First-principles data

With vdW-DF-cx, we obtain for HfPtTe4 (C2/m, monoclinic) a V/N of 28 Å^3/atom.

Calculations on CGe3 (P-4m2, tetragonal) with LAK yield a V/N of 18 Å^3/atom.

With PBEsol, we obtain for Ba4Cd2BiAs3 (Cm, monoclinic) a V/N of 33 Å^3/atom.

Calculations on Pb2MgSn2S5 (R-3m, rhombohedral) with r²SCAN yield a V/N of 24 Å^3/atom.

With rVV10, we obtain for CoSr2I6 (C2/m, monoclinic) a V/N of 36 Å^3/atom.

Calculations on Ba6Sc2Te3O18 (Immm, orthorhombic) with r²SCAN yield a V/N of 14 Å^3/atom.

Calculations on AlTaN2O (P4mm, tetragonal) (10 GPa) with PBEsol yield a V/N of 12 Å^3/atom.

Calculations on Tl2SnTe5 (I4/mcm) with r2SCAN+rVV10 yield a V/N of 33 Å^3/atom.

With r²SCAN, we obtain for Ca2Zn4Ga3Ge (P-4m2, tetragonal) a V/N of 19 Å^3/atom.

Calculations on NbMo2Si3C6 (P3m1) with PBEsol yield a V/N of 12 Å^3/atom.

With SevenNet-l3i5 (machine-learned potential), we obtain for Co4Fe3Ni (P-6m2, hexagonal) a V/N of 11 Å^3/atom.

With r²SCAN, we obtain for InTlH6 (Fm-3m) a V/N of 14 Å^3/atom.

With r2SCAN+rVV10, we obtain for Cs3Ho3US8 (R-3m) a V/N of 30 Å^3/atom.

With r²SCAN, we obtain for Hf8Al (I4/mmm) a V/N of 22 Å^3/atom.

Calculations on EuMgPb2 (P4/mmm, tetragonal) with r²SCAN yield a V/N of 28 Å^3/atom.

With SOGGA, we obtain for InAl5As4Bi2 (P3m1, trigonal) a V/N of 26 Å^3/atom.

Calculations on Ti4AuC2 (Cmcm, orthorhombic) with r²SCAN yield a V/N of 13 Å^3/atom.

With PBEsol, we obtain for Ba2Mg (I4/mmm, tetragonal) a V/N of 46 Å^3/atom.

Calculations on Ti2Pt (I4/mmm) with rev-vdW-DF2 yield a V/N of 16 Å^3/atom.

Calculations on Mn3OF5 (Cmmm, orthorhombic) with r2SCAN+U yield a V/N of 12 Å^3/atom.

Calculations on RbRu(SO4)2 (C2/m) with r²SCAN yield a V/N of 14 Å^3/atom.

With r²SCAN, we obtain for Sr4Mg (I4/m, tetragonal) a V/N of 49 Å^3/atom.

Calculations on Sr3PbSe4 (Pmmm, orthorhombic) with r²SCAN yield a V/N of 31 Å^3/atom.

When Tl2U3O8(IO3)4 (P-1) is measured, the volume is 16.78 Å³/atom (diffraction). Calculations on Tl2U3O8(IO3)4 (P-1, triclinic) with r²SCAN yield a V/N of 17 Å^3/atom.

Calculations on CaCoPdSi2 (I-4m2, tetragonal) with r²SCAN yield a V/N of 16 Å^3/atom.

With EAM (force field), we obtain for Ta4Mo3 (I4/mmm, tetragonal) (uniaxial strain ε = -2% along [100]) a V/N of 17 Å^3/atom.

With r²SCAN, we obtain for Mg6PtAu12 (R-3, rhombohedral) a V/N of 18 Å^3/atom.

With PET-OMAD-S (machine-learned potential), we obtain for ordered AlSb0.5As0.5 (Cmmm, orthorhombic) (1:1 superlattice) a V/N of 27 Å^3/atom.

Calculations on PbSn2Te2Se (C2) with PBEsol (remark: doubtful: it relaxed to a cell whose proportions differ from the given one's by over 8%) yield a V/N of 30 Å^3/atom.

With PBEsol, we obtain for Ca4BiTe2Br (Cccm, orthorhombic) a V/N of 31 Å^3/atom.

With r2SCAN+D3(BJ), we obtain for Nb2VS4Te2 (P3m1, trigonal) a V/N of 22 Å^3/atom.

In the lab, C22H4O2F8 (P-1) shows a volume of 11.08 Å³/atom (296 K, diffraction). With HSE06+D3, we obtain for C22H4O2F8 (P-1, triclinic) a V/N of 11 Å^3/atom.